{"compound": "KRb2InCl6", "space_group": "R-3", "method": "PET-OMAD-S+D3(BJ) (machine-learned potential)", "remark": "without LO-TO splitting", "highest-frequency Γ mode without LO–TO splitting [cm^-1]": 284}
{"compound": "CuInS2", "space_group": "R3m", "method": "DFT-PBEsol", "remark": "without LO-TO splitting", "highest-frequency Γ mode without LO–TO splitting [cm^-1]": 332, "experiment": "CuInS2 (I-42d): highest zone-centre phonon = 328 cm⁻¹ (infrared spectroscopy)"}